Measurements on Cs2Ga6Ge3Te14 (trigonal, P-3m1, Z = 1) yield a unit cell volume of 840.8 Å³. By experiment, one obtains for Mg3Bi2 (D5_2 type, P-3m1, 5 atoms per cell) a unit cell volume of 140.7 Å³. Measurements on Yb4Rh7As6 (Im-3m, Z = 2, X-ray diffraction) yield a unit cell volume of 562.3 Å³. By experiment, one obtains for Ge (Fd-3m, 8 atoms per cell, 298 K, diffraction) a unit cell volume of 181.1 Å³. Measurements on Eu3S4 (Th3P4 type, I-43d, 28 atoms per cell) yield a unit cell volume of 620 Å³. Measurements on Nb3Rh (W3O type (cP8), Pm-3n, Z = 2, polycrystal, X-ray diffraction) yield a unit cell volume of 135.1 Å³. By experiment, one obtains for C8H9NO2S (P-1, 42 atoms per cell, 200 K, diffraction) a unit cell volume of 412 Å³. Measurements on Nd3Co13B2 (P6/mmm, 18 atoms per cell, 295 K) yield a unit cell volume of 245.2 Å³.